Computed values

* MoP (P-6m2, #187): r2SCAN dν/dP of the highest-wavenumber mode 2.5 cm-1/GPa, Grueneisen coefficient of the highest-lying vibrational mode 1.36, min. Grüneisen γ (modes ≥ 50 cm-1) 1.36, K_0 226 GPa [measured: bulk modulus 213 GPa (WC-type hexagonal, powder, 300 K, high-pressure synchrotron XRD)]
* BaCu2HfS4 (I222), +2.4% uniaxial strain along [100], other dimensions held: DD-RSH-CAM calculated min. direct gap 3.206 eV
* In₂Te₃ (I4₁md, #109): r2SCAN min. optical phonon freq. at Γ (imag. as negative) 26.66 1/cm
* SnAsTe3 (R3m): r2SCAN+rVV10 modulus of rigidity (G) 13 GPa, E 36 GPa
* NPSc₂ (P4/mmm, #123), at p = 4.5 GPa: optB88-vdW min. optical phonon freq. at Γ (imag. as negative) -137.8 1/cm
* FeMn₂Si (Pmmm, #47): PBEsol (remark: doubtful) min. optical phonon freq. at Γ (imag. as negative) 177.3 1/cm
* Pt₅Ti₃ (Ibam, #72): r2SCAN number of 3d electrons per titanium atom in filled states 2.8, centre of gravity of the occupied Ti 3d states with respect to the Fermi energy -2.68 eV, number of 5d electrons per platinum atom in filled states 8.9, centre of gravity of the occupied Pt 5d states with respect to the Fermi energy -3.94 eV
* Au₂CaIn (P4/mmm, #123): r2SCAN min. optical phonon freq. at Γ (imag. as negative) 30.38 1/cm
* NiZn3 (I4/mmm), on the lattice of NiAu3: PBEsol DOS near E_F (about ±0.2 eV) 0.416 states/eV per atom, average Fermi velocity 7.476 10⁵ m/s, largest single-site spin moment (m_max) 0.000 μ_B, intraband plasma frequency ω_p (isotropic average) 6.579 eV, Drude ħω_p (ab-plane component) 6.761 eV, c-axis Drude plasma frequency 6.200 eV
* La₈SSb₂SeTe₄ (C2/m, #12): PBEsol DOS near E_F (about ±0.4 eV) 0.539 states/eV per atom, polycrystalline shear modulus in the Voigt-Reuss-Hill approximation 31.48 GPa, polycrystalline Young's modulus (Hill) 81.17 GPa, energy of mixing ΔE_mix (reference states: La₄SbTe₂Se and La₄SbTe₂S, both in space group P2/m) 0.492 meV/atom, ν_VRH 0.289, longitudinal acoustic velocity (polycrystalline average) 4.020 km/s
* BaSrZn2F8 (I-4), electrons: HSE06 + spin-orbit coupling maximum S²σ/τ at room temperature 3.1 ×10¹⁰ W/(m K² s), maximum S²σ/τ at 600 K 8.6 ×10¹⁰ W/(m K² s), maximum S²σ/τ at 900 K 15 ×10¹⁰ W/(m K² s)
* hexagonal DyH₃: r2SCAN + spin-orbit coupling (remark: The undoped crystal's own electrons and holes change the coefficient by 10 μV/K or more up to 10¹⁹ per cm³ at 300 K, up to 10¹⁹ at 600 K and up to 10²⁰ at 900 K, and the second set's often at heavier doping and lower temperature too. Those values hang on the gap, and on giving electrons and holes the same relaxation time. r2SCAN can close a real gap. In the DFT code and without spin-orbit coupling, HSE06 gives these bands a gap of 0.22 eV) ratio of electrical conductivity to relaxation time at room temperature without doping 1.3 ×10¹⁸ per Ω m s, ratio of electrical conductivity to relaxation time at 600 K without doping 2.7 ×10¹⁸ per Ω m s, ratio of electrical conductivity to relaxation time at 900 K without doping 4.4 ×10¹⁸ per Ω m s
* Cu₂HfS₃ (P2₁/m, #11), negative charge carriers (e⁻): HSE06 + spin-orbit coupling thermoelectric power at 600 K and a carrier density of 1e+18 cm⁻³ -668 μV K⁻¹, thermoelectric power at 600 K and a carrier density of 1e+19 cm⁻³ -470 μV K⁻¹, thermoelectric power at 600 K and a carrier density of 1e+20 cm⁻³ -271 μV K⁻¹, thermoelectric power at 600 K and a carrier density of 1e+21 cm⁻³ -68 μV K⁻¹
* cubic NaCl(100)/triclinic Nb₂Se₉(001): r2SCAN+rVV10 with HSE06 band edges hole barrier from NaCl into Nb₂Se₉ -1.83 eV, electron barrier from Nb₂Se₉ into NaCl 3.37 eV
* BaWO4 (I41/amd): r2SCAN (remark: without LO-TO splitting) highest optical phonon frequency at Γ 957 1/cm [measured: BaWO4 (scheelite, I41/a): highest zone-centre phonon 926 cm⁻¹ (single crystal, 300 K, Raman scattering)]
* Ag₂ScZn₆ (Immm, #71): r2SCAN worst-axis ρ_0λ 14.7 ×10⁻¹⁶ Ω m²